Crystal	Symmetry	System	Functional	Cell volume per atom [Å^3/atom]	experiment
rutile SnO2	P42/mnm	-0.5% uniaxial strain along [001]	PBEsol	12	unstrained SnO2 (P42/mnm): volume 11.91 Å³/atom (diffraction)
rock salt BaS	Fm-3m, #225	-	PET-OMat-S (machine-learned potential)	34	volume 32.58 Å³/atom (diffraction)